DFT results

According to HSE06, monoclinic TlAsBr4 (C2/c, no. 15) has a theoretical least direct gap of 2.88 eV, a theoretical band gap with spin-orbit coupling of 2.67 eV and a theoretical least direct gap with spin-orbit coupling of 2.78 eV.
At the HSE06 level, triclinic Li3Ni2Co2O8 (P-1, no. 2) shows a theoretical least direct gap of 0.46 eV.
According to HSE06, orthorhombic NaCdAlF6 (Pnma, no. 62) has a theoretical least direct gap of 7.15 eV and a theoretical band gap with spin-orbit coupling of 7.11 eV.
According to HSE06, zircon-type ZrSiO4 has a theoretical least direct gap of 6.73 eV.
According to HSE06, orthorhombic Cu2MnGeTe2S2 (Fmm2, no. 42) has a theoretical least direct gap of 0.98 eV and a theoretical band gap with spin-orbit coupling of 0.98 eV.
According to HSE06, monoclinic Tl3Tb2DyTe6 (C2/m, no. 12) (remark: 4f levels left out) has a theoretical least direct gap of 1.63 eV, a theoretical band gap with spin-orbit coupling of 0.82 eV and a theoretical least direct gap with spin-orbit coupling of 1.38 eV.
At the r2SCAN level, monoclinic In2Nb3F9 (C2/m, no. 12) shows a theoretical least direct gap of 1.56 eV.
According to HSE06, Cs2RbK2CuSb2 (R-3m) has a theoretical least direct gap of 1.98 eV, a theoretical band gap with spin-orbit coupling of 1.61 eV and a theoretical least direct gap with spin-orbit coupling of 1.83 eV.
According to HSE06, La2Ce2O7 (Fd-3m) has a theoretical least direct gap of 4.03 eV.
According to HSE06, demicheleite-(Cl) (BiSCl) (Pnma, no. 62) has a theoretical least direct gap of 2.65 eV, a theoretical band gap with spin-orbit coupling of 1.89 eV and a theoretical least direct gap with spin-orbit coupling of 1.98 eV. When it is measured, the band gap is 1.9 eV (powder).
According to HSE06, hexagonal DyY2In3O9 (P6_3cm, no. 185) (remark: 4f levels left out) has a theoretical least direct gap of 3.88 eV.
According to r²SCAN+rVV10, monoclinic C15H21NO3 (P2_1, no. 4) has a theoretical least direct gap of 3.40 eV.
According to r²SCAN+rVV10, monoclinic C12H9BrO (Cc, no. 9) has a theoretical least direct gap of 3.60 eV.
According to r²SCAN+U, hexagonal MnTi3O8 (P6_3mc, no. 186) has a theoretical least direct gap of 2.58 eV.
According to HSE06, monoclinic Ba2ZnCl6 (P2_1/c, no. 14) has a theoretical least direct gap of 6.07 eV and a theoretical band gap with spin-orbit coupling of 6.06 eV.
According to r2SCAN, rhombohedral Fr2LiRh3F12 (R-3m, no. 166) has a theoretical least direct gap of 1.58 eV, a theoretical band gap with spin-orbit coupling of 1.47 eV and a theoretical least direct gap with spin-orbit coupling of 1.47 eV.
At the HSE06 level, monoclinic CsLi2(OH)3 (P2_1/m, no. 11) shows a theoretical least direct gap of 6.15 eV and a theoretical band gap with spin-orbit coupling of 6.14 eV.
At the HSE06 level, CsTlBe2F8 (C2/m) shows a theoretical least direct gap of 5.44 eV, a theoretical band gap with spin-orbit coupling of 5.36 eV and a theoretical least direct gap with spin-orbit coupling of 5.42 eV.
At the HSE06 level, triclinic NbBr3 (P-1, no. 2) shows a theoretical least direct gap of 1.12 eV and a theoretical band gap with spin-orbit coupling of 1.13 eV.
At the HSE06 level, C2H9AgN2O2 (P21/c) shows a theoretical least direct gap of 4.52 eV and a theoretical band gap with spin-orbit coupling of 4.51 eV.
According to HSE06, tetragonal TiF4 (I4/mmm, no. 139) has a theoretical least direct gap of 5.05 eV and a theoretical band gap with spin-orbit coupling of 5.01 eV.
According to HSE06, rhombohedral VMoF6 (R-3, no. 148) has a theoretical least direct gap of 2.76 eV.
According to HSE06, orthorhombic Cs2PbFeCl6 (Immm, no. 71) has a theoretical least direct gap of 3.61 eV and a theoretical band gap with spin-orbit coupling of 3.39 eV.
According to HSE06, monoclinic Tl3Y2BiS6 (C2/m, no. 12) has a theoretical least direct gap of 2.38 eV, a theoretical band gap with spin-orbit coupling of 1.21 eV and a theoretical least direct gap with spin-orbit coupling of 2.01 eV.